Calculated properties

We ran r²SCAN on NiPtGa in Pnma and found that its bulk modulus is 203 GPa.

When SrCa(CO3)2 in Pmc21 is calculated with r2SCAN+rVV10, the bulk modulus is 80 GPa.

We ran GGA-PBEsol on AlB2-type ScZn$_2$ and found that its bulk modulus is 87 GPa.

We ran r²SCAN on La$_4$IrIn$_2$ in #12 and found that its bulk modulus is 46 GPa.

We ran r²SCAN on Tl$_2$Sc$_2$Te$_3$Se in #166 and found that its bulk modulus is 38 GPa.

We ran r²SCAN on Mg$_3$In$_4$ in #65 and found that its bulk modulus is 46 GPa.

We ran r²SCAN on La2FeIr4P3 in P-4m2 and found that its bulk modulus is 186 GPa.

We ran LDA on K$_2$AgF$_5$ in #123 and found that its bulk modulus is 32 GPa.

We ran r²SCAN on Zr$_2$CN in #47 (3/3 superlattice) and found that its bulk modulus is 245 GPa.

We ran r2SCAN+rVV10 on Al2TeSe2 in I41md and found that its bulk modulus is 28 GPa.

Experimentally, BP (F-43m) has a bulk modulus of 173 GPa. When zinc blende BP in #216 is calculated with BEEF-vdW, the bulk modulus is 161 GPa.

We ran r²SCAN on Mg$_5$CdS$_6$ in #12 and found that its bulk modulus is 80 GPa.

We ran r2SCAN+U on KMnO2 in Cmcm and found that its bulk modulus is 41 GPa.

When ScBi$_3$Se$_4$Cl$_4$ in #8 is calculated with rVV10, the bulk modulus is 26 GPa.

We ran r2SCAN+rVV10 on Sb(N$_3$)Cl$_4$ in #14 and found that its bulk modulus is 11 GPa.

As measured, Bi2O3 (P-421c) has a bulk modulus of 38 GPa (powder, synchrotron X-ray diffraction in a diamond anvil cell). When Bi$_2$O$_3$ in #114 is calculated with r2SCAN+rVV10, the bulk modulus is 42 GPa.

We ran r²SCAN on GeSiS4 in I-4 and found that its bulk modulus is 27 GPa.

We ran GGA-PBEsol on Ta2WCN2 in Cm, #8 and found that its bulk modulus is 372 GPa.

When Ho$_{10}$Mn$_{13}$C$_{18}$ in #217 is calculated with r²SCAN, the bulk modulus is 148 GPa.

We ran MACE-MPA-0 (machine-learned potential) on Ga$_5$Al$_3$N$_6$As$_2$ in #156 and found that its bulk modulus is 109 GPa.

When Ti$_2$FeNiSb$_2$ in #160 is calculated with r²SCAN, the bulk modulus is 147 GPa.

We ran r2SCAN+rVV10 on stannite-type Cu$_2$HgSiTe$_4$ and found that its bulk modulus is 57 GPa.

When In$_5$N$_4$As in #160 is calculated with MACE-MPA-0 (machine-learned potential), the bulk modulus is 92 GPa.

When SrSc$_3$(BO$_3$)$_4$ in #155 is calculated with r²SCAN, the bulk modulus is 139 GPa.

When CaPtAl$_6$ in #123 is calculated with r²SCAN, the bulk modulus is 85 GPa.

We ran r²SCAN on SrVHTeO$_6$ in #14 and found that its bulk modulus is 48 GPa.

We ran r²SCAN on YMg2Cu4 in I4/mmm and found that its bulk modulus is 83 GPa.

We ran r²SCAN on AgCr$_2$Se$_4$ in #227 and found that its bulk modulus is 72 GPa.

We ran LDA on InAsO$_4$ in #141 and found that its bulk modulus is 161 GPa.

We ran r²SCAN on SrCaLaBiO$_6$ in #7 and found that its bulk modulus is 119 GPa.

We ran r2SCAN+rVV10 on MgAl$_2$Te$_4$ in #166 and found that its bulk modulus is 29 GPa.

We ran GGA-PBEsol on MgIn8 in I4/mmm and found that its bulk modulus is 44 GPa.